DFT results

When PdPtCuIn (F-43m) is calculated with r²SCAN, the volume is 15.4 Å³/atom.
When ZrCuZn (Immm) is calculated with r²SCAN, the volume is 15.8 Å³/atom.
When CdZn<sub>3</sub>S<sub>2</sub>Se<sub>2</sub> (R3m) is calculated with DFT-LDA, the volume is 21.5 Å³/atom.
We ran r²SCAN on Cs<sub>3</sub>Mn<sub>3</sub>GaAsF<sub>9</sub> (P2) and found that its volume is 17.0 Å³/atom.
When Ti2NbAl5 (I4/mmm) is calculated with r²SCAN, the volume is 15.9 Å³/atom.
We ran r²SCAN on In<sub>4</sub>NP<sub>2</sub>As (Pmm2) (Pmm2 atomic arrangement with 29% mixed pairs) and found that its volume is 23.4 Å³/atom.
We ran r²SCAN on Sr<sub>3</sub>Ta<sub>2</sub>O<sub>8</sub> (I4<sub>1</sub>/a) and found that its volume is 14.5 Å³/atom.
When MgInGaO4 (R3m) (-1% biaxial strain in the (0001) plane) is calculated with SevenNet-l3i5 (machine-learned potential), the volume is 11.9 Å³/atom.
When CoRuP<sub>4</sub> (P2/m) is calculated with r²SCAN, the volume is 13.8 Å³/atom.
When LiGa4AlTe8 (P-42m) is calculated with r2SCAN+rVV10, the volume is 30.6 Å³/atom.
When Ba5(BO3)3F (Pnma) is measured, the volume is 16.12 Å³/atom (293 K, diffraction). When Ba<sub>5</sub>(BO<sub>3</sub>)<sub>3</sub>F (Pnma) is calculated with r²SCAN, the volume is 16.2 Å³/atom.
We ran r²SCAN on Hf<sub>5</sub>ZrTi<sub>3</sub> (P6<sub>3</sub>/mcm) and found that its volume is 20.8 Å³/atom.
Measurements on C2H6Zn (P21/c) at ambient pressure find a volume of 10.61 Å³/atom (150 K, diffraction). When C<sub>2</sub>H<sub>6</sub>Zn (P2<sub>1</sub>/c) (at 1 GPa) is calculated with r2SCAN+rVV10, the volume is 8.5 Å³/atom.
We ran GGA-PBEsol on HfTi<sub>2</sub>N<sub>3</sub> (Immm) and found that its volume is 10.1 Å³/atom.
We ran MEAM (force field) on D03 triiron aluminide (uniaxially strained by -3.6% along [111]) and found that its volume is 11.7 Å³/atom.
We ran r²SCAN on In<sub>8</sub>GaSn<sub>5</sub> (I-4) and found that its volume is 27.4 Å³/atom.
We ran r²SCAN on RhSn<sub>3</sub> (Cmce) and found that its volume is 21.9 Å³/atom.
When SrLaIr (P21/m) is calculated with r²SCAN, the volume is 32.1 Å³/atom.
When EuIrZn2 (Cmcm) is calculated with r²SCAN, the volume is 19.5 Å³/atom.
We ran r²SCAN on Fe<sub>2</sub>Co<sub>3</sub>Pt (P-1) and found that its volume is 12.1 Å³/atom.
When Cs2CdSn3Se8 (P212121) is measured, the volume is 33.44 Å³/atom (293 K, diffraction). We ran rev-vdW-DF2 on Cs2CdSn3Se8 (P212121) and found that its volume is 33.5 Å³/atom.
We ran r²SCAN on Zr<sub>3</sub>CoZn (Cmmm) and found that its volume is 18.7 Å³/atom.
When SOCl2 (P21/c) is calculated with rev-vdW-DF2, the volume is 23.1 Å³/atom.
We ran GGA-PBEsol on SnPb<sub>7</sub>S<sub>2</sub>Se<sub>2</sub>Te<sub>4</sub> (I4mm) and found that its volume is 30.1 Å³/atom.